| Crystal | Space group | Functional | Remark | net spin moment [Bohr magnetons per atom] | measured |
|---|---|---|---|---|---|
| ScOI (scandium oxyiodide) | #14 | DFT-r2SCAN | - | 0.00 | - |
| La2Re2Ga2C | C2/m | DFT-r2SCAN | - | 0.00 | - |
| PbSiO$_3$ (lead metasilicate) | #19 | DFT-r2SCAN | - | 0.00 | - |
| CsPt$_2$Al$_2$ | #139 | r2SCAN+rVV10 | - | 0.00 | - |
| VBr$_4$F | #42 | r2SCAN+D4 | - | 0.00 | - |
| Ge2O3Te | Ima2 | DFT-r2SCAN | - | 0.00 | - |
| UTiSi | #129 | r2SCAN+rVV10 | the magnetic order is undecided | 0.90 | - |
| NbNBr$_2$ | #63 | r2SCAN+D4 | - | 0.00 | - |
| (ClO$_2$)BF$_4$ | #9 | r2SCAN+D4 | - | 0.00 | - |
| Hf$_6$Ti$_7$B$_{16}$ | #71 | DFT-r2SCAN | - | 0.00 | - |
| CsCuO | #63 | r2SCAN+rVV10 | - | 0.00 | - |
| PNCl$_2$ (phosphonitrilic chloride) | #36 | r2SCAN+D4 | - | 0.00 | - |
| BeB$_2$Se$_4$ | #82 | DFT-r2SCAN | - | 0.00 | - |
| MnCo$_3$ | #221 | DFT-r2SCAN | - | 2.25 | Co0.75Mn0.25 (alloy, Fm-3m): saturation moment per atom 0.5 μB (magnetisation) |
| ScZr$_3$S$_6$ | #12 | DFT-r2SCAN | - | 0.00 | - |
| InTaI$_6$ | #163 | r2SCAN+rVV10 | - | 0.00 | - |